[r²SCAN] NbCaO2N (Pmc21): calculated least direct gap = 2.05 eV
[HSE06+D3] BeZnTe2 (I-42d): calculated least direct gap = 2.72 eV, calculated band gap with spin-orbit coupling = 2.36 eV, density = 5.66 g/cm³, energy above competing phases = 8 meV/atom
[HSE] CoTc2O8 (P-3m1): calculated least direct gap = 3.25 eV
[CAM-B3LYP] Li2MoO6Te (P21/c), using the r²SCAN-relaxed structure: calculated least direct gap = 7.41 eV
[HSE] Zr3SiO8 (I-42m): calculated least direct gap = 5.86 eV, calculated band gap with spin-orbit coupling = 5.65 eV
[HSE] V2TaCeO6 (R3): calculated least direct gap = 2.84 eV
[HSE] PbP2N4 (P63): calculated least direct gap = 4.18 eV
[r2SCAN+rVV10] SnBr2 (Pnma): calculated least direct gap = 2.73 eV, calculated band gap with spin-orbit coupling = 2.64 eV [measured: band gap 3.4 eV (powder, 300 K, diffuse reflectance)]
[r2SCAN+rVV10] CsAs4O6I (P6/mmm): calculated least direct gap = 3.55 eV, calculated band gap with spin-orbit coupling = 2.92 eV
[r²SCAN] BaIrO5 (P-1): calculated least direct gap = 0.25 eV, calculated band gap with spin-orbit coupling = 0.12 eV
[HSE] GdEu3O4Cl4 (Pmm2): calculated least direct gap = 2.61 eV
[HSE] VO5P (C2/m): calculated least direct gap = 3.63 eV, calculated band gap with spin-orbit coupling = 3.35 eV
[HSE] YDyN2 (P4/mmm) (remark: 4f levels left out): calculated least direct gap = 0.97 eV
[HSE] Ta7DyO19 (P-6c2) (remark: 4f levels left out): calculated least direct gap = 4.84 eV, calculated band gap with spin-orbit coupling = 4.64 eV, calculated least direct gap with spin-orbit coupling = 4.71 eV
[HSE] GaZn2KTe4 (I-42m): calculated least direct gap = 1.31 eV, calculated band gap with spin-orbit coupling = 1.04 eV, density = 4.63 g/cm³, energy above competing phases = 145 meV/atom
[HSE] 2H-WS2 (P63/mmc): calculated least direct gap = 2.24 eV, calculated band gap with spin-orbit coupling = 1.52 eV [measured: smallest direct gap 1.97 eV (roughly, as the A exciton's energy, at an unstated temperature, by spectroscopic ellipsometry, on exfoliated multilayer flakes), band gap 1.35 eV (indirect, bulk)]
[HSE] LaRhSbO6 (P312): calculated least direct gap = 1.79 eV
[HSE] AlScCu2O4 (P-3m1): calculated least direct gap = 3.64 eV, calculated band gap with spin-orbit coupling = 3.38 eV
[HSE] TcSc3Li3O8 (R-3m): calculated least direct gap = 3.52 eV
[HSE] C28H34N8O8S2 (P-1): calculated least direct gap = 3.30 eV, calculated band gap with spin-orbit coupling = 3.30 eV
[HSE] Tl2Cd2(SO4)3 (P212121): calculated least direct gap = 6.02 eV, calculated band gap with spin-orbit coupling = 5.80 eV, calculated least direct gap with spin-orbit coupling = 5.89 eV
[HSE] Ti5PtBa6O18 (P3m1): calculated least direct gap = 3.70 eV, calculated band gap with spin-orbit coupling = 3.37 eV, calculated least direct gap with spin-orbit coupling = 3.54 eV
[HSE] CaAsP (Pm): calculated least direct gap = 0.19 eV, calculated band gap with spin-orbit coupling = 0.08 eV, calculated least direct gap with spin-orbit coupling = 0.20 eV
[HSE] Sr2NH (Fd-3m): calculated least direct gap = 2.51 eV, calculated band gap with spin-orbit coupling = 2.51 eV